{"formula": "zinc beryllium sulfide (Zn4BeS5)", "sg": "I-4m2", "xc": "DFT-r2SCAN", "mean longitudinal polar phonon [meV]": 47}
{"formula": "L12 Fe3Pt", "xc": "v2-sregTM", "mean Fermi velocity [10⁵ m/s]": 3.057, "spin polarisation near the Fermi level [%]": -71.60, "largest spin moment on one atom [μB]": 2.817, "expt.": "ordered moment 2.7 μB (for Fe)"}
{"formula": "silver indium sulfide (AgIn5S8)", "sg": "C2", "xc": "r2SCAN+rVV10", "nearest neighbours (In–S) [Å]": 2.43, "nearest neighbours (Ag–S) [Å]": 2.52}
{"formula": "La3YTe6", "sg": "P21/c", "xc": "r2SCAN+rVV10", "hole mass (at 13° from the normal to the ab plane) [m_e]": 0.23, "hole mass (at 13° from a) [m_e]": 0.97, "hole mass (along b) [m_e]": 1.4}
{"formula": "LaScGa4", "sg": "P6/mmm", "xc": "DFT-HSE06", "lowest optical phonon at the zone centre (negative if imaginary) [cm⁻¹]": 45.02}
{"formula": "palladium bismuth arsenide (Pd8Bi2As)", "sg": "C2/m", "xc": "DFT-r2SCAN", "quadrupole coupling size (As) [MHz]": 52.0, "highest NQR line (As) [MHz]": 26.2}
{"formula": "Zr-Ir-Au compound ZrIrAu", "sg": "Cmcm", "xc": "DFT-r2SCAN", "formation energy [eV/atom]": -0.63}
{"formula": "lutetium tungsten oxide (Lu2WO6)", "sg": "P212121", "case": "(1 2 0) face", "xc": "DFT-r2SCAN", "surface energy [J/m2]": 1.12}
{"formula": "La2SiO4I2", "sg": "P-1", "xc": "r2SCAN+rVV10", "mean Bader charge (La) [e]": 2.16, "mean Bader charge (Si) [e]": 3.30, "mean Bader charge (O) [e]": -1.57, "mean Bader charge (I) [e]": -0.67}
{"formula": "TaNb2VN4", "sg": "P3m1", "xc": "MACE-MPA-0 (machine-learned potential)", "volume [Å³/atom]": 10.4}
{"formula": "delta-NaAsSe2", "xc": "MS2", "computed least direct gap [eV]": 1.36, "expt.": "NaAsSe2 (gamma, monoclinic Pc): band gap 1.87 eV (powder, 300 K, diffuse reflectance)"}
{"formula": "Ag-Ga-Al compound Ag4GaAl2", "sg": "P3m1", "xc": "DFT-r2SCAN", "electrons per atom (filled shells, Ag 4d)": 9.8, "band centre from the Fermi level (filled shells, Ag 4d) [eV]": -5.47, "electrons per atom (filled shells, Ga 4s)": 1.3, "band centre from the Fermi level (filled shells, Ga 4s) [eV]": -6.11, "electrons per atom (filled shells, Ga 4p)": 2.2, "band centre from the Fermi level (filled shells, Ga 4p) [eV]": -4.11}